DFT results

r2SCAN gives the Ca-Mg-Cu-Zn compound CaMgCu3Zn (space group P-6m2, hexagonal) an average volume per atom of 16.7 Å³/atom.
r2SCAN+D4 gives CHONS (space group P-1, triclinic) an average volume per atom of 12.9 Å³/atom.
r2SCAN+rVV10 gives Ba1 Po4 Rb2 Sn1 (space group I-42m, tetragonal) an E_f of -0.97 eV atom⁻¹.
r2SCAN+rVV10 predicts that rubidium silver aluminum sulfide (RbAgAl2S4) (space group I-4, tetragonal) has an average volume per atom of 23.0 Å³/atom.
r2SCAN predicts that CsRu2B2 (space group I4/mmm) has a calculated band gap E_g of 0.00 eV.
r2SCAN gives Cl1 Lu1 O4 W1 (space group P-1, triclinic) a density of 6.41 g/cm^3, a formation energy with respect to competing phases of -20 meV per atom and a cohesive energy of 6.33 eV atom⁻¹.
G₀W₀@HSE06 predicts that cadmium manganese oxide (CdMn2O3) (space group Cc, monoclinic) (start: HSE06) has a G0W0 quasiparticle band gap with an HSE06 starting point of 1.81 eV, a minimum spin-conserving direct band gap (HSE06+G0W0) of 1.81 eV, an exchange splitting of the conduction band minimum from G0W0 on top of HSE06 of 0.00 eV and a VBM exchange splitting ΔE_ex (G₀W₀/HSE06) of 0.00 eV.
r2SCAN gives lanthanum titanium phosphide (La3TiP5) (space group P63/mcm, hexagonal) a calculated band gap E_g of 0.00 eV.
r2SCAN gives ruthenium antimonide (RuSb) (space group P213, cubic) a density of 9.91 g/cm^3, a formation energy with respect to competing phases of 295 meV per atom, a cohesive energy of 4.34 eV atom⁻¹ and a N(E_F) of 0.21 per eV per atom.
r2SCAN predicts that I2 Na4 O1 (space group I4/mmm, tetragonal) has an electronic dielectric constant of 3.21, a lowest zone-center optical phonon frequency of 55 cm⁻¹, a frequency of the highest optical mode at the Γ point (LO–TO splitting included) of 424 cm⁻¹, a frequency of the softest polar mode of 96 cm⁻¹ and a zero-frequency birefringence of 0.13.
TPSS gives rock-salt SrTe (space group Fm-3m) an average volume per atom of 37.9 Å³/atom.
r2SCAN gives LaNiSi2 (space group Cmcm) a density of 5.85 g/cm^3, a formation energy with respect to competing phases of -25 meV per atom, a cohesive energy of 5.31 eV atom⁻¹ and a N(E_F) of 0.41 per eV per atom.
PBEsol gives Al1 B1 P2 (space group R3m, rhombohedral) a calculated E_g^dir of 1.468 eV.
MS2 predicts that ZrTi3C4 (space group Pm-3m) has a DOS within ~0.4 eV of E_F of 0.142 states/eV per atom.
LDA gives a freestanding sheet of rhombohedral graphite (carbon) (thickness of 3 layers) (remark: doubtful) a work function φ of 4.52 eV. Experimentally, C (graphene monolayer, P63/mmc) has a work function of 4.47 eV (monolayer, UPS).
r2SCAN+U ΔSCF estimate gives B2 Ba2 Ca1 O6 (space group C2/m, monoclinic) an estimated energy gap from the Eu²⁺ 5d level to the bottom of the conduction band of 0.78 eV.